[rigid-ion Morse (force field)] SnSiO₄ in No. 65, -4.5% (001) biaxial strain, out-of-plane dimension fixed: energy relative to the unstrained cell = 88.66 meV/atom, mean in-plane stress, positive in tension = -34.79 GPa
[r²SCAN+U] FePd₃O₆ in No. 65: Neel temperature = 19 K, mean field temperature = 44 K, Curie Weiss temperature = -46 K
[DFT (r2SCAN)] Hf2TiRh3 in Immm: elastic constant (C11) = 280 GPa, elastic constant (C12) = 152 GPa, elastic constant (C13) = 120 GPa, elastic constant (C22) = 290 GPa, elastic constant (C23) = 169 GPa, elastic constant (C33) = 290 GPa
[r²SCAN+rVV10] C2/m AlWO₄(201̄) deposited on I4/mmm Sr₂TiO₄(110): work of separation = 1.59 J/m², shortest distance across = 1.79 Å, interface dipole = 1.42 eV
[SevenNet-l3i5 (machine-learned potential)] MgNiIn in I4mm: formation energy = -0.17 eV per atom
[hybrid DFT (HSE06)] CsRb2As in Fm-3m: formation energy = -0.27 eV per atom
[r²SCAN+rVV10] Ca2InAlSe5 in Cmc21: vibrational free energy (50 K) = 28 meV/atom, vibrational free energy (100 K) = 23 meV/atom, vibrational free energy (200 K) = 1 meV/atom, vibrational free energy (298 K) = -33 meV/atom, vibrational free energy (600 K) = -178 meV/atom, vibrational free energy (1000 K) = -429 meV/atom
[DFT (r2SCAN)] Ba₂AsF₇ in No. 15: volume = 16.8 Å³ per atom
[DFT (r2SCAN)] PdAg6Au5 in C2/m: states at the Fermi level per eV per atom of its element (Pd 4d) = 0.30, states at the Fermi level per eV per atom of its element (Ag 4d) = 0.036, states at the Fermi level per eV per atom of its element (Au 5d) = 0.089
[DFT (r2SCAN)] FeCo₂Sn₃ in No. 51 (remark: has imaginary modes; without LO-TO splitting): highest zone-center phonon frequency = 272 cm⁻¹
[r²SCAN+rVV10 with HSE06 band edges] InTe in No. 160, Br_Te defect, 3a site (0, 0, 0.28), most favorable growth conditions for the defect: formation energy with Fermi level in mid gap = 0.89 eV
[an estimate of Ce³⁺'s light (PBEsol ΔSCF and a learned potential's force constants)] CaSiN₂ in No. 19: estimated Stokes shift of Ce³⁺ = 0.27 eV, estimated width of each of Ce³⁺'s two emission bands at 300 K = 217 meV
[DFT (r2SCAN)] PdGaCl₆ in No. 2: formation energy = -0.78 eV per atom
[hybrid DFT (HSE06)] half-Heusler HfPdSn in No. 216: calculated band gap = 0.60 eV
[r²SCAN+rVV10 with HSE06 band edges] BiSb₃Te₆ in No. 166, V_Bi defect, at the allowed chemical potentials that minimize its formation energy: formation energy with Fermi level at valence band top (charge +1) = 1.24 eV, formation energy with Fermi level at valence band top (charge 0) = 0.87 eV, formation energy with Fermi level at valence band top (charge -1) = 0.87 eV, formation energy with Fermi level at valence band top (charge -2) = 0.88 eV, formation energy with Fermi level at valence band top (charge -3) = 0.89 eV
[hybrid DFT (HSE06)] MgZn₂S₂Se in No. 8, V_Mg× defect, 36-atom simulation cell: calculated widest gap near the Fermi level = 2.620 eV, calculated gap between filled and empty levels = 0.000 eV, net spin moment of the cell = 2 μB, largest spin moment on one atom = 0.398 μB
[DFT (r2SCAN)] SrPtZn₂Ge in No. 44: width of hyperbolic range = 0.00 eV, mean interband ε2 from 800 to 2500 nm = 25
[DFT (r2SCAN)] Ag₄Te in No. 87: nearest neighbours (Ag–Ag) = 2.88 Å, nearest neighbours (Ag–Te) = 3.08 Å
[DFT (r2SCAN)] aragonite-type SrCO₃: formation energy = -2.46 eV per atom [lab value: formation enthalpy -1218.7 kJ/mol (strontianite, 298 K)]
[r²SCAN shifted to the HSE06 gap+SOC] BiOF in No. 14: refractive index at 589 nm (at 41° from c) = 2.14, refractive index at 589 nm (at 35° from a) = 2.17, refractive index at 589 nm (along b) = 2.23 [lab value: BiOF (zavaritskite, P4/nmm): refractive index 2.213 (at 589 nm, in the basal plane)]
[DFT (r2SCAN)] BaMg₃(P₂O₇)₂ in No. 14: mean electron effective mass = 0.51 electron masses
[DFT (r2SCAN)] CaRh2B2 in Fddd: unscreened plasma energy of free electrons = 2.40 eV, least unscreened plasma energy over polarisations = 1.93 eV, lowest plasmon = 13.11 eV, sunlight absorbed by an opaque piece = 50 %, daylight through a 10 nm film = 23 %, width of hyperbolic range = 0.00 eV
[hybrid DFT (HSE06)] TiMoCo₂Ge₂ in No. 112: calculated band gap = 1.07 eV
[DFT (r2SCAN)] La₃B₂ in No. 162 (remark: the magnetic order is undecided): net magnetic moment = 0.02 μB per atom